Simulation summary

According to r2SCAN+rVV10, Ba2CoSn (R3m, no. 160) has a calculated band gap of 0.00 eV.
According to r2SCAN+U, AgMn3O8 (C2/m, no. 12) has a calculated band gap of 0.00 eV.
According to LDA+U, Pb3NiN2O (P4/mmm, no. 123) has a calculated band gap of 0.00 eV.
At the hybrid DFT (HSE06) level, VPd2Au (R3m, no. 160) shows a calculated band gap of 0.00 eV.
At the DD-RSH-CAM level, cesium hexafluoroosmate(V) (CsOsF6) (R-3m, no. 166) (+1% axial strain in the [1-100] direction) shows a calculated band gap of 8.20 eV.
According to DFT (r2SCAN), InPO4·2H2O (P21/c, no. 14) has a calculated band gap of 4.82 eV.
According to DFT (r2SCAN), Sc6RhCu5 (Cmmm, no. 65) has a calculated band gap of 0.00 eV.
At the HSE06+D3 level, As2S2Se (R-3m) (+1.5% biaxial strain in the (0001) plane, other dimensions held) shows a calculated band gap of 1.16 eV. In the lab, unstrained As2S2Se (amorphous) shows an optical gap of 2.1 eV.
According to hybrid DFT (HSE06), CuIn2Bi (R3m, no. 160) ((0001) plane strained biaxially by +2.4%, remaining dimensions unchanged) has a calculated band gap of 0.00 eV.
According to r2SCAN+rVV10, CsLaSnSe3 (P21/m, no. 11) has a calculated band gap of 1.23 eV.
According to hybrid DFT (HSE06), NaRh3B (P6/mmm, no. 191) (in the NaPt3B lattice) has a calculated band gap of 0.00 eV.
At the optB86b-vdW level, L12 Pt3Al (+1.6% isotropic strain within the (110) plane) shows a calculated band gap of 0.00 eV.
According to DFT (r2SCAN), TmCoGa5 (P4/mmm) (remark: 4f levels left out) has a calculated band gap of 0.00 eV.
According to DFT (r2SCAN), Sc2Ru5ZnSi2 (P4/mbm, no. 127) has a calculated band gap of 0.00 eV.
According to HISS, Lu2Cu2SrPbS6 (Amm2, no. 38) (+0.75% axial strain in the [100] direction) has a calculated band gap of 2.92 eV.
At the hybrid DFT (HSE06) level, cubic double perovskite lead scandium niobate shows a calculated band gap of 3.67 eV. Measurements on Pb2ScNbO6 (alloy, Pm-3m) find a band gap of 3.2 eV (optical absorption edge).
According to DD-RSH-CAM with spin-orbit coupling, Cu2HgSiSe3S (Cm, no. 8) has a calculated band gap of 1.40 eV.
At the DFT (r2SCAN) level, YPt3Ga2 (P63/mmc, no. 194) shows a calculated band gap of 0.00 eV.
According to DFT (r2SCAN), wurtzite-derived Zn2PN3 has a calculated band gap of 3.13 eV. Experiment gives it a band gap of 3.8 eV (powder, 295 K, diffuse reflectance).
At the hybrid DFT (HSE06) level, Na2LaYS4 (P2/m, no. 10) shows a calculated band gap of 3.29 eV.
At the DFT (r2SCAN) level, MnFe3Co4 (Im-3m) shows a calculated band gap of 0.00 eV.
According to hybrid DFT (HSE06), Li4BaCu3F12 (Im-3, no. 204) has a calculated band gap of 5.56 eV.
According to LC-ωPBE, Sr2CoZnO2Se2 (P3m1) (-1.5% uniaxial strain along [11-20], other dimensions held) (remark: not the ground state) has a calculated band gap of 7.29 eV.
At the hybrid DFT (HSE06) level, Ce(H2PO2)3·H2O (P-1, no. 2) shows a calculated band gap of 4.57 eV.
According to DFT (LDA), KBaHgSb (P42/mmc, no. 131) has a calculated band gap of 0.51 eV.
At the hybrid DFT (HSE06) level, InGa2Te2 (R3m, no. 160) shows a calculated band gap of 0.00 eV.
At the DFT (r2SCAN) level, Sr4Cu2O7 (C2/m) shows a calculated band gap of 0.85 eV.
According to hybrid DFT (HSE06), Sr6Sb2PS (P21/c, no. 14) has a calculated band gap of 0.00 eV.
According to hybrid DFT (HSE06), LiAgS4O14 (P-1, no. 2) has a calculated band gap of 2.33 eV.
At the HISS level, Cu3AsS4 (P-43m, no. 215) ([110] axis strained by +2%, remaining dimensions unchanged) (remark: doubtful) shows a calculated band gap of 0.94 eV. Experiment gives unstrained Cu3AsS4 (phase not stated) a band gap of 1.24 eV (298 K).
At the hybrid DFT (HSE06) level, Bi4MgO8 (P1, no. 1) shows a calculated band gap of 2.10 eV.
According to HSEsol, Cs2BiOF5 (I4mm, no. 107) has a calculated band gap of 3.59 eV.